DFT results

LDA run on Nb2Co2GaBi in I-42d finished: V/N = 16.4 Å³ per atom
r²SCAN run on triclinic CuB2S4O16 in P-1, T = 300 K finished: median heat-carrier speed in the most thermally conductive direction = 1.8 km s⁻¹
r²SCAN run on tetragonal VCu5Zn4 intermetallic in P4/mmm finished: ωp = 6.06 eV, rms band velocity at the Fermi level = 8.15 ×10⁵ m/s, interconnect figure of merit ρλ = 11.7 ×10⁻¹⁶ Ω m², smallest intraband plasma frequency = 3.62 eV, plasma frequency along the direction where it is highest = 6.96 eV, ρλ product along the best axis = 8.97 ×10⁻¹⁶ Ω m²
PBEsol run on orthorhombic cesium niobium oxide Cs3NbO4 in Imm2, +1.5% (001) biaxial strain, out-of-plane dimension fixed finished: strain energy = 1.225 meV/atom, mean in-plane stress σ∥ (positive = tensile) = 0.677 GPa
r²SCAN run on monoclinic Pb2NbO2(SeO3)2Cl in P21 (remark: signs depend on the cell's orientation) finished: r41 = -0.16 pm/V, r52 = -0.05 pm/V
PBEsol run on HTT La2NiO4 finished: V/N = 13.0 Å³ per atom [measured: volume = 13.52 Å³/atom (diffraction)]
r2SCAN + SOC run on tetragonal chromium cobalt zinc nitride CrCo2ZnN in P4/mmm finished: orbital magnetic moment of nitrogen with spins along c = -0.003 μ_B, local orbital moment on Co for spin quantisation along the a axis = 0.044 μ_B, local orbital moment on N for spin quantisation along the a axis = 0.001 μ_B
r²SCAN run on hexagonal iron nickel antimonide FeNi6Sb in P-6m2 finished: NN Ni–Ni separation = 2.44 Å, dNN(Fe–Ni) = 2.55 Å, dNN(Ni–Sb) = 2.56 Å
r²SCAN run on tetragonal cobalt platinum phosphide CoPt5P in P4/mmm finished: V/N = 14.9 Å³ per atom
r²SCAN run on tetragonal Ta3Ru intermetallic in P4/mmm finished: real part ε1 of the complex permittivity for 633 nm light = -1.2, ε″(633 nm) = 22
r²SCAN run on monoclinic LaAsP in P21/c finished: magnitude of CQ(As) = 198 MHz, highest-frequency As NQR line = 103 MHz, zz component of the P electric-field-gradient tensor in its principal axis system = 10.4 ×10²¹ V/m², P quadrupolar asymmetry parameter ηQ = 0.14
r2SCAN + SOC run on cubic SmBi (samarium bismuthide) in Fm-3m (remark: The undoped crystal's own electrons and holes change the coefficient by 10 μV/K or more up to 10²¹ per cm³ at 300 K, up to 10²¹ at 600 K and up to 10²¹ at 900 K, and the second set's often at heavier doping and lower temperature too. Those values, of which some even have their sign reversed, hang on the overlap, and on giving electrons and holes the same relaxation time. r2SCAN can close a real gap. In the DFT code and without spin-orbit coupling, HSE06 gives these bands no gap) finished: undoped Seebeck coefficient at 300 K in the density-of-states scattering model = -2 uV/K, undoped Seebeck coefficient at 600 K in the density-of-states scattering model = -2 uV/K, undoped Seebeck coefficient at 900 K in the density-of-states scattering model = -1 uV/K